Values from experiment

Researchers measured CuReO4 (I41cd, 96 atoms per cell, single crystal, single-crystal X-ray diffraction) and found that its cell volume V is 1458 Å³.

Researchers measured CsCaCl3 (tetragonal perovskite, I4/mcm, Z = 4, 5 K, neutron powder diffraction) and found that its cell volume V is 621.6 Å³.

Researchers measured Hf2SnC (211 MAX phase, P63/mmc, 8 atoms per cell) and found that its cell volume V is 137.4 Å³.

When Ru2MnGe (L21, Fm-3m, Z = 4, 298 K) is measured, the cell volume V is 214.4 Å³.

When V3Pb5ClO12 (P63/m, Z = 2, diffraction) is measured, the cell volume V is 678.7 Å³.

Researchers measured H10SO8 (P-421c, 38 atoms per cell, diffraction) and found that its cell volume V is 355.6 Å³.

Researchers measured Cs2PbCl6 (Fm-3m, Z = 4, diffraction) and found that its cell volume V is 1137 Å³.

When Y(Al2Fe)4 (I4/mmm, Z = 2, single crystal, single-crystal X-ray diffraction) is measured, the cell volume V is 386.8 Å³.

Researchers measured Ca5Ge3 (I4/mcm, 32 atoms per cell) and found that its cell volume V is 886.1 Å³.

When FeB (Pnma, Z = 4, diffraction) is measured, the cell volume V is 65.61 Å³.

When KAlP2O7 (P21/c, Z = 4, diffraction) is measured, the cell volume V is 542.8 Å³.

Researchers measured Tm2Ni21B6 (Fm-3m, 116 atoms per cell, 298 K) and found that its cell volume V is 1202 Å³.

When PoO2 (fluorite type, Fm-3m, Z = 4) is measured, the cell volume V is 174.7 Å³.

When WO3 (tetragonal, P4/nmm, Z = 2, above 700 °C) is measured, the cell volume V is 107.9 Å³.

Researchers measured CaNb2O6 (Pbcn, Z = 4, diffraction) and found that its cell volume V is 446.8 Å³.

When PdH (fcc, Fm-3m, Z = 4) is measured, the cell volume V is 68.17 Å³.

Researchers measured Y2Co17 (rhombohedral, R-3m, hexagonal axes, 57 atoms per cell) and found that its cell volume V is 735 Å³.

When KRu4O8 (I4/m, Z = 2, powder, X-ray diffraction) is measured, the cell volume V is 304.8 Å³.

Researchers measured Cs2NaFeF6 (R-3m, hexagonal axes, 60 atoms per cell, diffraction) and found that its cell volume V is 1037 Å³.

Researchers measured C7H8N2O3S (P-1, Z = 2, 298 K, diffraction) and found that its cell volume V is 417.6 Å³.

When Dy (hcp, P63/mmc, 2 atoms per cell) is measured, the cell volume V is 63.06 Å³.

Researchers measured CrB (Cmcm, 8 atoms per cell) and found that its cell volume V is 68.79 Å³.

Researchers measured EuHg2 (AlB2 type, P6/mmm, Z = 1) and found that its cell volume V is 79.26 Å³.

Researchers measured KAsW2O9 (P212121, 52 atoms per cell, 293 K, diffraction) and found that its cell volume V is 761.6 Å³.